Calculated properties

- ordered Mg0.5Zn0.5Se (Aem2): PET-MAD-S 1.6 (machine-learned potential) volume 24.5 Å³/atom
- PtTi2Se2Te4 (P-6m2): r2SCAN+rVV10 volume 26.7 Å³/atom
- PdP2O6 (C2/c): r²SCAN volume 13.6 Å³/atom; vs experimental value: PdP2O6 (Pmna): volume = 13.41 Å³/atom (diffraction)
- ordered WTe0.5Se0.5S (Amm2): r2SCAN+rVV10 volume 20.9 Å³/atom